TlSrBr3 (R3c) by PBEsol => stiffness matrix element C33 19.23 GPa, stiffness matrix element C44 6.95 GPa, highest Γ-point phonon frequency of the simulation cell 146.2 1/cm, VRH Poisson's ratio 0.383, longitudinal wave speed c<sub>L</sub> in a polycrystal 2.367 km/s, isotropic aggregate V<sub>S</sub> 1.030 km/s
BaCa<sub>4</sub>Cd (P4/mmm) by HSEsol => stiffness matrix element C33 23.81 GPa, stiffness matrix element C44 13.57 GPa, VRH Poisson's ratio 0.272, longitudinal wave speed c<sub>L</sub> in a polycrystal 3.339 km/s, isotropic aggregate V<sub>S</sub> 1.868 km/s, Debye temperature from elastic constants 180.5 K
LaKSeTe (R3m), on the lattice of LaTlSeTe by HSE06 => stiffness matrix element C33 44.54 GPa, stiffness matrix element C44 18.13 GPa, VRH Poisson's ratio 0.252, longitudinal wave speed c<sub>L</sub> in a polycrystal 3.502 km/s, isotropic aggregate V<sub>S</sub> 2.016 km/s, Debye temperature from elastic constants 203.1 K
zinc-blende indium monoantimonide by LDA => stiffness matrix element C33 66.0 GPa, stiffness matrix element C44 29.5 GPa, stiffness matrix element C66 29.5 GPa [experiment: C44 = 31.1 GPa (cubic)]
trinickel silicide (Pm-3m) by r²SCAN+D4 => stiffness matrix element C33 359 GPa, stiffness matrix element C44 156 GPa, stiffness matrix element C66 156 GPa
CuCrO2 (R-3m) by optB88-vdW => stiffness matrix element C33 459 GPa, stiffness matrix element C44 32.1 GPa, stiffness matrix element C66 62.8 GPa [experiment: C33 = 470 GPa (experimental value quoted from Aktas et al.)]
Ta<sub>4</sub>AlC<sub>3</sub> MAX phase by PBEsol => stiffness matrix element C33 390 GPa, stiffness matrix element C44 184 GPa, stiffness matrix element C66 153 GPa
rock-salt KCl (Fm-3m) by rVV10 => stiffness matrix element C33 52.5 GPa, stiffness matrix element C44 6.1 GPa, stiffness matrix element C66 6.1 GPa [experiment: C44 = 6.42 GPa (sylvite, single crystal, bending and torsion)]